{"formula": "metallic silver (Ag)", "observed": "linear thermal expansion coefficient = 19 10⁻⁶/K (298 K), Grüneisen parameter = 2.4 (close-packed), heat capacity = 25.3 J/(mol K) (fcc, 298 K), standard entropy = 42.68 J/(mol K) (fcc, 298.15 K, annealed)", "xc": "PET-OMAD-S (machine-learned potential)", "isotropically averaged linear thermal expansion coefficient (TEC) at 300 K [×10⁻⁶ K⁻¹]": 17.02, "overall Grueneisen parameter (T = 300 K)": 2.369, "Cp (300 K) [J/(mol K)]": 25.12, "entropy at 298.15 K [J/(mol K)]": 40.74}
{"formula": "fcc titanium (Ti)", "observed": "Ti (alpha, hexagonal, P63/mmc): heat capacity = 24.9 J/(mol K) (288 K, commercially pure); Ti (hcp, P63/mmc): linear thermal expansion coefficient = 8.4 10⁻⁶/K (293 to 313 K), Grüneisen parameter = 1.2 (293 K); Ti (α, P63/mmc): standard entropy = 30.65 J/(mol K) (298 K)", "xc": "GGA-PBEsol", "isotropically averaged linear thermal expansion coefficient (TEC) at 300 K [×10⁻⁶ K⁻¹]": 8.010, "overall Grueneisen parameter (T = 300 K)": 1.110, "Cp (300 K) [J/(mol K)]": 25.05, "entropy at 298.15 K [J/(mol K)]": 34.74}
{"formula": "PtS", "sg": "P42/mmc", "observed": "heat capacity = 43.4 J/(mol K) (cooperite (B17), 298 K), standard entropy = 55.1 J/(mol K) (298 K)", "xc": "GGA-PBEsol", "isotropically averaged linear thermal expansion coefficient (TEC) at 300 K [×10⁻⁶ K⁻¹]": 3.348, "overall Grueneisen parameter (T = 300 K)": 0.712, "Cp (300 K) [J/(mol K)]": 43.16, "entropy at 298.15 K [J/(mol K)]": 56.32}
{"formula": "zinc monoselenide (ZnSe)", "observed": "linear thermal expansion coefficient = 7.6 10⁻⁶/K (zincblende), Grüneisen parameter = 0.75 (high-temperature value, thermal expansion), heat capacity = 49 J/(mol K) (300 K), standard entropy = 16.8 cal/(mol K) (298 K)", "xc": "GGA-PBEsol", "isotropically averaged linear thermal expansion coefficient (TEC) at 300 K [×10⁻⁶ K⁻¹]": 7.505, "overall Grueneisen parameter (T = 300 K)": 0.838, "Cp (300 K) [J/(mol K)]": 47.56, "entropy at 298.15 K [J/(mol K)]": 72.38}
{"formula": "ScTiRu2", "sg": "P4/mmm", "xc": "PET-OMAD-S (machine-learned potential)", "isotropically averaged linear thermal expansion coefficient (TEC) at 300 K [×10⁻⁶ K⁻¹]": 8.552, "overall Grueneisen parameter (T = 300 K)": 1.714, "Cp (300 K) [J/(mol K)]": 93.44, "entropy at 298.15 K [J/(mol K)]": 115.52}
{"formula": "B1 rubidium bromide (RbBr)", "observed": "linear thermal expansion coefficient = 38 10⁻⁶/K (NaCl type), Grüneisen parameter = 1.47 (300 K), heat capacity = 52.84 J/(mol K) (298 K), standard entropy = 108.3 J/(mol K) (298.2 K, heat capacity integration)", "xc": "GGA-PBEsol", "isotropically averaged linear thermal expansion coefficient (TEC) at 300 K [×10⁻⁶ K⁻¹]": 39.24, "overall Grueneisen parameter (T = 300 K)": 1.605, "Cp (300 K) [J/(mol K)]": 52.20, "entropy at 298.15 K [J/(mol K)]": 108.16}
{"formula": "zinc-blende BP", "sg": "F-43m", "observed": "linear thermal expansion coefficient = 3.65 10⁻⁶/K (zincblende), heat capacity = 29.6 J/(mol K) (300 K), standard entropy = 26.8 J/(mol K) (zincblende, 298.15 K)", "xc": "PET-OMAD-S (machine-learned potential)", "isotropically averaged linear thermal expansion coefficient (TEC) at 300 K [×10⁻⁶ K⁻¹]": 2.769, "overall Grueneisen parameter (T = 300 K)": 0.610, "Cp (300 K) [J/(mol K)]": 30.28, "entropy at 298.15 K [J/(mol K)]": 21.54}
{"formula": "AlB3P4", "sg": "P-43m", "xc": "GGA-PBEsol", "isotropically averaged linear thermal expansion coefficient (TEC) at 300 K [×10⁻⁶ K⁻¹]": 3.285, "overall Grueneisen parameter (T = 300 K)": 0.649, "Cp (300 K) [J/(mol K)]": 136.72, "entropy at 298.15 K [J/(mol K)]": 108.00}
{"formula": "gallium monophosphide (GaP)", "observed": "linear thermal expansion coefficient = 5.3 10⁻⁶/K (zincblende, single crystal, 300 K, n-type, 1-8e16 cm-3), Grüneisen parameter = 0.76 (high-temperature value, thermal expansion), heat capacity = 43.64 J/(mol K), standard entropy = 51.4 J/(mol K) (zincblende, 298.15 K)", "xc": "PET-OMAD-S (machine-learned potential)", "isotropically averaged linear thermal expansion coefficient (TEC) at 300 K [×10⁻⁶ K⁻¹]": 4.827, "overall Grueneisen parameter (T = 300 K)": 0.628, "Cp (300 K) [J/(mol K)]": 44.02, "entropy at 298.15 K [J/(mol K)]": 54.08}
{"formula": "gallium mononitride (GaN)", "observed": "linear thermal expansion coefficient = 5.59 10⁻⁶/K (hexagonal), heat capacity = 36 J/(mol K), standard entropy = 36.5 J/(mol K) (powder, 298 K, heat-capacity calorimetry)", "xc": "PET-OMAD-S (machine-learned potential)", "isotropically averaged linear thermal expansion coefficient (TEC) at 300 K [×10⁻⁶ K⁻¹]": 4.113, "overall Grueneisen parameter (T = 300 K)": 0.859, "Cp (300 K) [J/(mol K)]": 35.96, "entropy at 298.15 K [J/(mol K)]": 33.86}
{"formula": "beta-mercury(II) sulfide (HgS)", "sg": "F-43m", "observed": "linear thermal expansion coefficient = 7.7 10⁻⁶/K (zincblende, 300 K), heat capacity = 49 J/(mol K) (β), standard entropy = 84.1 J/(mol K) (black, 298 K)", "xc": "GGA-PBEsol", "isotropically averaged linear thermal expansion coefficient (TEC) at 300 K [×10⁻⁶ K⁻¹]": 2.555, "overall Grueneisen parameter (T = 300 K)": 0.302, "Cp (300 K) [J/(mol K)]": 47.00, "entropy at 298.15 K [J/(mol K)]": 87.68}
{"formula": "ZrScNi4Si4", "sg": "Cmmm", "xc": "PET-OMAD-S (machine-learned potential)", "isotropically averaged linear thermal expansion coefficient (TEC) at 300 K [×10⁻⁶ K⁻¹]": 10.41, "overall Grueneisen parameter (T = 300 K)": 1.826, "Cp (300 K) [J/(mol K)]": 221.3, "entropy at 298.15 K [J/(mol K)]": 246.0}